crystal	space group	system	functional	remark	result	observed
tetragonal Nb4MoMn	P4/mmm, no. 123	-	r²SCAN	-	energy above hull 47 meV/atom; cohesive energy 5.78 eV/atom; states at Fermi level 0.59 per eV per atom; unenhanced Sommerfeld coefficient 8.40 mJ/(mol K²); density 8.84 g/cm³	-
hexagonal Pr2Ni12P7	P-6, no. 174	-	r²SCAN	-	energy above hull 37 meV/atom; states at Fermi level 0.44 per eV per atom; unenhanced Sommerfeld coefficient 21.6 mJ/(mol K²); density 7.51 g/cm³	-
monoclinic Y3ZrN4	C2/m, no. 12	-	r2SCAN, harmonic, at constant volume	-	harmonic heat capacity at 298 K by r2SCAN 162.4 J/(mol K)	-
Mn3C	Pnma	-	r²SCAN	-	energy above hull 98 meV/atom; cohesive energy 4.30 eV/atom; states at Fermi level 0.54 per eV per atom; unenhanced Sommerfeld coefficient 5.08 mJ/(mol K²); density 6.84 g/cm³	density = 7.53 g/cm³ (X-ray)
RuPtGa2	P4/mmm	-	PBEsol+DMFT	-	electronic heat capacity coefficient γ 2.956 mJ/(mol K²)	-
monoclinic Pr2ZnNiO6	P21/c, no. 14	element: Ni	r2SCAN, harmonic	-	ratio of the lowest phonon gap's upper edge to its lower (1 if there is no gap) by r2SCAN 1.02; zero-point energy by r2SCAN 61.2 meV per atom; vibrational entropy at 298 K by r2SCAN 206 J/(mol K); mean frequency of Ni's vibrations by r2SCAN 362 cm⁻¹; mean force constant of Ni by r2SCAN 535 N/m; root-mean-square displacement of Ni along one axis at 0 K by r2SCAN 0.0322 Å	-
orthorhombic YNiAl2	Cmcm, no. 63	-	PBEsol+DMFT	-	electronic heat capacity coefficient γ 3.972 mJ/(mol K²)	-
orthorhombic VMoP2	Pmc21, no. 26	-	PBEsol+DMFT	-	electronic heat capacity coefficient γ 7.312 mJ/(mol K²)	-
HfTi2N3	P21/m	-	PBEsol+DMFT	-	electronic heat capacity coefficient γ 5.610 mJ/(mol K²)	-
TaPdP2	Pnma	-	r²SCAN	-	energy above hull 51 meV/atom; cohesive energy 5.42 eV/atom; states at Fermi level 0.26 per eV per atom; unenhanced Sommerfeld coefficient 2.48 mJ/(mol K²); density 9.69 g/cm³; formation energy with spin-orbit coupling -0.708 eV/atom	-
Li2O-doped SiO2 glass (11.7 mol% Li2O)	-	-	r2SCAN+rVV10	a learned potential made the glass	vibrational entropy at 300 K 1.73 k_B per atom; zero-point energy 101 meV/atom	-
trigonal CaCu2S2	P-3m1, no. 164	-	r²SCAN	-	isochoric heat capacity (50 K) 37.5 J/(mol K); isochoric heat capacity (100 K) 76.0 J/(mol K); isochoric heat capacity (200 K) 107.0 J/(mol K); isochoric heat capacity (298 K) 116.0 J/(mol K); isochoric heat capacity (600 K) 122.5 J/(mol K); isochoric heat capacity (1000 K) 124.0 J/(mol K)	-
L12 ScRh3	-	-	PBEsol+DMFT	-	electronic heat capacity coefficient γ 9.512 mJ/(mol K²)	-
Ba4BiP2	I-42d	-	r2SCAN+rVV10	-	energy above hull 89 meV/atom; cohesive energy 3.81 eV/atom; states at Fermi level 0.95 per eV per atom; unenhanced Sommerfeld coefficient 15.68 mJ/(mol K²); density 5.41 g/cm³; formation energy with spin-orbit coupling -1.181 eV/atom	-
monoclinic CoAg4Al3	Pm, no. 6	on the lattice of CoAg4Cu3	PBEsol+DMFT	-	electronic heat capacity coefficient γ 12.624 mJ/(mol K²)	-
hexagonal Ba3InTc2O9	P63/mmc, no. 194	-	r²SCAN	-	energy above hull 9 meV/atom; cohesive energy 5.48 eV/atom; states at Fermi level 0.41 per eV per atom; unenhanced Sommerfeld coefficient 14.5 mJ/(mol K²); density 6.80 g/cm³	-
monoclinic TiPt2S3Se3	Cm, no. 8	-	PBEsol+DMFT	-	electronic heat capacity coefficient γ 0.639 mJ/(mol K²)	-
cubic Sc6Rh7Al16	Fm-3m, no. 225	-	r²SCAN	-	energy above hull 4 meV/atom; cohesive energy 5.02 eV/atom; states at Fermi level 0.47 per eV per atom; unenhanced Sommerfeld coefficient 32.5 mJ/(mol K²); density 5.08 g/cm³	-
W2V2S5Te3	Pm	-1.5% biaxial strain in the (100) plane	PBEsol+DMFT	-	electronic heat capacity coefficient γ 20.51 mJ/(mol K²)	-
trigonal Au2Ti4N3	P-3m1, no. 164	-	r2SCAN, quasi-harmonic to first order, at constant pressure, with the electrons' part, if any	-	heat capacity at constant pressure at 300 K by r2SCAN 188.1 J/(mol K)	-
hexagonal CoWP2(11-20) surface	P63/mmc, no. 194	4.9 Å film	PBEsol+DMFT	-	electronic heat capacity coefficient γ 9.436 mJ/(mol K²)	-
hexagonal Ti4C2BiSb	P-6m2, no. 187	-	r²SCAN	-	energy above hull 47 meV/atom; cohesive energy 5.54 eV/atom; states at Fermi level 0.70 per eV per atom; unenhanced Sommerfeld coefficient 13.12 mJ/(mol K²); density 7.36 g/cm³; formation energy with spin-orbit coupling -0.681 eV/atom	-
monoclinic V2CAsP	P2/m, no. 10	-	PBEsol+DMFT	-	electronic heat capacity coefficient γ 5.360 mJ/(mol K²)	-
tetragonal LaRhPdSbAs	P4/nmm, no. 129	-	r²SCAN	-	energy above hull 0.0 meV/atom; cohesive energy 4.85 eV/atom; states at Fermi level 0.39 per eV per atom; unenhanced Sommerfeld coefficient 4.60 mJ/(mol K²); density 8.74 g/cm³; formation energy with spin-orbit coupling -1.066 eV/atom	-
tetragonal TaRh	P4/nmm, no. 129	-	PBEsol+DMFT	-	electronic heat capacity coefficient γ 4.246 mJ/(mol K²)	-
tetragonal YRuGeH	P4/nmm, no. 129	-	r²SCAN	-	energy above hull 10 meV/atom; cohesive energy 4.89 eV/atom; states at Fermi level 0.37 per eV per atom; unenhanced Sommerfeld coefficient 3.48 mJ/(mol K²); density 7.22 g/cm³	-
O3-NaScO2	-	-	GGA-PBEsol	-	lowest optical phonon at the zone centre (negative if imaginary) 167.9 cm⁻¹; mean linear thermal expansion coefficient at 300 K 13.30 10⁻⁶/K; thermal expansion coefficient across the c axis at 300 K 10.34 10⁻⁶/K; thermal expansion coefficient along the c axis at 300 K 19.22 10⁻⁶/K; mean Grüneisen parameter at 300 K 1.490; heat capacity at constant pressure at 300 K 81.96 J/(mol K)	-
Ca2NiZn	R3m	-	r2SCAN+rVV10	-	energy above hull 15 meV/atom; cohesive energy 2.92 eV/atom; states at Fermi level 0.59 per eV per atom; unenhanced Sommerfeld coefficient 5.56 mJ/(mol K²); density 3.22 g/cm³	-
FeCrIrO6	P-31c	-	r2SCAN+U	-	isochoric heat capacity (50 K) 18.9 J/(mol K); isochoric heat capacity (100 K) 59.4 J/(mol K); isochoric heat capacity (200 K) 127.8 J/(mol K); isochoric heat capacity (298 K) 167.4 J/(mol K); isochoric heat capacity (600 K) 207.0 J/(mol K); isochoric heat capacity (1000 K) 217.8 J/(mol K)	-
ZnTeO4	C2/c	-	r²SCAN	-	isochoric heat capacity (50 K) 19.2 J/(mol K); isochoric heat capacity (100 K) 45.6 J/(mol K); isochoric heat capacity (200 K) 86.4 J/(mol K); isochoric heat capacity (298 K) 110.4 J/(mol K); isochoric heat capacity (600 K) 136.8 J/(mol K); isochoric heat capacity (1000 K) 144.6 J/(mol K)	-
monoclinic ZrTi2Ni4As4	Pm, no. 6	-	r²SCAN	-	energy above hull 14 meV/atom; cohesive energy 4.90 eV/atom; states at Fermi level 0.21 per eV per atom; unenhanced Sommerfeld coefficient 5.6 mJ/(mol K²); density 7.25 g/cm³	-
zinc-blende MgS	-	-	r²SCAN	-	volume at 300 K 22.88 Å³/atom; density at 300 K 2.05 g/cm³; static bulk modulus 60 GPa; bulk modulus at 0 K 59 GPa; bulk modulus at 300 K 58 GPa; heat capacity at constant pressure at 300 K 43.8 J/(mol K)	MgS (Fm-3m): volume = 17.61 Å³/atom (diffraction), density = 2.68 g/cm³ (pycnometry), bulk modulus = 78.9 GPa (powder, high-pressure equation of state), heat capacity = 45.6 J/(mol K) (298.15 K, evaluated compilation)